DFT results

compound & space group & system & functional & result & experiment \\
\hline
LiMg₇ & P-6m2, #187 & - & PBEsol & average linear CTE at 300 K 23.78 ppm/K; heat-capacity-weighted average of the mode Grüneisen parameters at 300 K 1.405; CP(T = 300 K) 194.00 J/(mol K); third-law entropy at 298.15 K 243.92 J/(mol K) & - \\
ScZrN₂ & P4/mmm, #123 & - & PET-OMAD, quasi-harmonic to first order, at constant pressure (on a structure that the potential relaxed and DFT didn't) & heat capacity at constant pressure at 300 K by a learned potential 76.4 J/(mol K) & - \\
Li₃TbTl₄ & Im-3m, #229 & - & PBEsol, quasi-harmonic to first order, at constant pressure, with the electrons' part, if any & heat capacity at constant pressure at 300 K by PBEsol 199.2 J/(mol K) & - \\
gold (Au) & - & - & PBEsol & average linear CTE at 300 K 14.54 ppm/K; heat-capacity-weighted average of the mode Grüneisen parameters at 300 K 3.169; CP(T = 300 K) 25.72 J/(mol K); third-law entropy at 298.15 K 48.00 J/(mol K) & linear thermal expansion coefficient 14.1 10⁻⁶/K (fcc, 273 to 373 K), Grüneisen parameter 3.03 (fcc, 298 K, from expansion, compressibility and heat capacity), heat capacity 25.6 J/(mol K) (fcc, 293 K), standard entropy 11.4 cal/(mol K) (298 K, third-law calorimetry) \\
KScH₂O & P4/mmm, #123 & - & PBEsol, harmonic & top-to-bottom frequency ratio of the lowest-lying gap in the PBEsol phonon spectrum (1 when there is no gap) 1.49; ZPE (PBEsol) 88.1 meV atom⁻¹; S_vib (298 K, PBEsol) 96.5 J/(mol K); PBEsol harmonic phonon heat capacity CV at 298 K 85.5 J/(mol K) & - \\
Th₃Pt₃Sb₄ & I-43d, #220 & element: Sb & r2SCAN, harmonic & upper bound over lower bound of the lowest forbidden phonon frequency range (DFT-r2SCAN, 1 if there is none) 1; E_ZPE (r2SCAN) 20.0 meV atom⁻¹; vib. entropy (298 K, r2SCAN) 432 J/(mol K); mean vibration frequency of antimony atoms with the r²SCAN meta-GGA 130 cm^-1; antimony mean force constant ⟨F⟩ calculated with r2SCAN 128 N/m; 1D u_rms(Sb) at 0 K (r2SCAN) 0.0344 Å & - \\
NbW & Pm-3m, #221 & - & PBE & average linear CTE at 300 K 5.766 ppm/K; heat-capacity-weighted average of the mode Grüneisen parameters at 300 K 1.733; CP(T = 300 K) 48.34 J/(mol K); third-law entropy at 298.15 K 64.72 J/(mol K) & - \\
Sr₂AlSbO₆ & R-3, #148 & element: Sb & PBEsol, harmonic, at constant volume & PBEsol harmonic phonon heat capacity CV at 298 K 196 J/(mol K) & - \\
Co₂ZrSi₂ & I4/mmm, #139 & at 20 GPa & PET-OMAD-S (machine-learned potential) & lowest q = 0 optical phonon frequency ν_opt (minus sign if imaginary) 208.7 cm^-1; average linear CTE at 300 K 5.489 ppm/K; heat-capacity-weighted average of the mode Grüneisen parameters at 300 K 1.584; CP(T = 300 K) 101.80 J/(mol K); third-law entropy at 298.15 K 98.65 J/(mol K) & - \\
TiO & P63/mmc & - & PET-OMAD-S (machine-learned potential) & lowest q = 0 optical phonon frequency ν_opt (minus sign if imaginary) 236.1 cm^-1; average linear CTE at 300 K 9.580 ppm/K; CTE perpendicular to c at 300 K 15.66 ppm/K; linear thermal expansion coefficient parallel to the c axis at 300 K -2.588 ppm/K; heat-capacity-weighted average of the mode Grüneisen parameters at 300 K 1.926; CP(T = 300 K) 39.78 J/(mol K) & TiO (NaCl type, Fm-3m): linear thermal expansion coefficient 12.3 10⁻⁶/K; TiO (cubic NaCl type, Fm-3m): linear thermal expansion coefficient 7.6 10⁻⁶/K; TiO (α): heat capacity 9.55 cal/(mol K) (298 K) \\
delta′-LiAl3 & Pm-3m & - & PET-OMAD-S (machine-learned potential) & lowest q = 0 optical phonon frequency ν_opt (minus sign if imaginary) 216.5 cm^-1; average linear CTE at 300 K 15.29 ppm/K; heat-capacity-weighted average of the mode Grüneisen parameters at 300 K 1.186; CP(T = 300 K) 90.36 J/(mol K); third-law entropy at 298.15 K 97.56 J/(mol K) & - \\
Al₂NP & R3m, #160 & - & PET-OMAD-S (machine-learned potential) & lowest q = 0 optical phonon frequency ν_opt (minus sign if imaginary) 163.3 cm^-1; average linear CTE at 300 K 6.338 ppm/K; CTE perpendicular to c at 300 K 9.216 ppm/K; linear thermal expansion coefficient parallel to the c axis at 300 K 0.581 ppm/K; heat-capacity-weighted average of the mode Grüneisen parameters at 300 K 1.025; CP(T = 300 K) 76.20 J/(mol K) & - \\
KLiSe & P4/nmm & - & PBEsol & third-law entropy at 298.15 K 101.91 J/(mol K) & - \\
Al2GaN3 & I4/mmm & - & PET-OMAD-S (machine-learned potential) & lowest q = 0 optical phonon frequency ν_opt (minus sign if imaginary) 202.2 cm^-1; average linear CTE at 300 K 8.976 ppm/K; CTE perpendicular to c at 300 K 8.124 ppm/K; linear thermal expansion coefficient parallel to the c axis at 300 K 10.68 ppm/K; heat-capacity-weighted average of the mode Grüneisen parameters at 300 K 2.015; CP(T = 300 K) 107.76 J/(mol K) & - \\
CaCu₂Si₂ & I4/mmm, #139 & - & PBEsol & lowest q = 0 optical phonon frequency ν_opt (minus sign if imaginary) 107.2 cm^-1; average linear CTE at 300 K 12.82 ppm/K; heat-capacity-weighted average of the mode Grüneisen parameters at 300 K 1.630; CP(T = 300 K) 116.00 J/(mol K); third-law entropy at 298.15 K 141.95 J/(mol K) & - \\
La₂Rh₃Zn & R-3m, #166 & - & PBEsol, harmonic, at constant volume & PBEsol harmonic phonon heat capacity CV at 298 K 144.6 J/(mol K) & - \\
Y₃ZrC₂H₄ & P-3m1, #164 & - & PBEsol, quasi-harmonic to first order, at constant pressure & heat capacity at constant pressure at 300 K by PBEsol 155 J/(mol K) & - \\
Heusler AgAuZn₂ & - & - & PBEsol, quasi-harmonic to first order, at constant pressure & heat capacity at constant pressure at 300 K by PBEsol 103.2 J/(mol K) & - \\
ruthenium (Ru) & - & at 4.5 GPa & LDA & lowest q = 0 optical phonon frequency ν_opt (minus sign if imaginary) 202.3 cm^-1; average linear CTE at 300 K 5.151 ppm/K; CTE perpendicular to c at 300 K 4.644 ppm/K; linear thermal expansion coefficient parallel to the c axis at 300 K 6.163 ppm/K; heat-capacity-weighted average of the mode Grüneisen parameters at 300 K 2.027; CP(T = 300 K) 23.58 J/(mol K) & Ru (P63/mmc) at ambient pressure: linear thermal expansion coefficient 6.4 10⁻⁶/K (polycrystal, 298 K, CRC Handbook value), linear thermal expansion coefficient 8.6 10⁻⁶/K (along c, 293 K), heat capacity 24.1 J/(mol K) (298.15 K, evaluated compilation); Ru (hcp, P63/mmc) at ambient pressure: linear thermal expansion coefficient 6.7 10⁻⁶/K (in the basal plane, 300 K) \\
hcp titanium (Ti) & - & - & PET-OMAD-S (machine-learned potential) & lowest q = 0 optical phonon frequency ν_opt (minus sign if imaginary) 135.9 cm^-1; average linear CTE at 300 K 3.933 ppm/K; heat-capacity-weighted average of the mode Grüneisen parameters at 300 K 0.554; CP(T = 300 K) 23.33 J/(mol K); third-law entropy at 298.15 K 30.18 J/(mol K) & linear thermal expansion coefficient 8.2 10⁻⁶/K (hexagonal), Grüneisen parameter 1.09, heat capacity 25 J/(mol K) (at STP), standard entropy 30.6 J/(mol K) (298 K) \\
YAuSiH & P-3m1, #164 & - & PBEsol, harmonic & top-to-bottom frequency ratio of the lowest-lying gap in the PBEsol phonon spectrum (1 when there is no gap) 1.07; ZPE (PBEsol) 64.3 meV atom⁻¹; S_vib (298 K, PBEsol) 107.6 J/(mol K) & - \\
CoNiBeSi & F-43m & - & r2SCAN, harmonic, at constant volume & constant-volume heat capacity at 298 K (r2SCAN, harmonic approximation) 82.4 J/(mol K) & - \\
rock-salt sodium bromide (NaBr) & - & - & PET-OMAD-S (machine-learned potential) & average linear CTE at 300 K 40.78 ppm/K; heat-capacity-weighted average of the mode Grüneisen parameters at 300 K 1.662; CP(T = 300 K) 51.56 J/(mol K); third-law entropy at 298.15 K 86.64 J/(mol K) & linear thermal expansion coefficient 42.3 10⁻⁶/K (293 K), Grüneisen parameter 1.55 (NaCl structure, high-temperature limit), heat capacity 51.38 J/(mol K) (298 K), standard entropy 83.7 J/(mol K) (B1, 298 K) \\
TaAl₂B₆ & R-3m, #166 & - & PET-OMAD-S (machine-learned potential) & average linear CTE at 300 K 7.640 ppm/K; heat-capacity-weighted average of the mode Grüneisen parameters at 300 K 1.583; CP(T = 300 K) 145.98 J/(mol K); third-law entropy at 298.15 K 124.47 J/(mol K) & - \\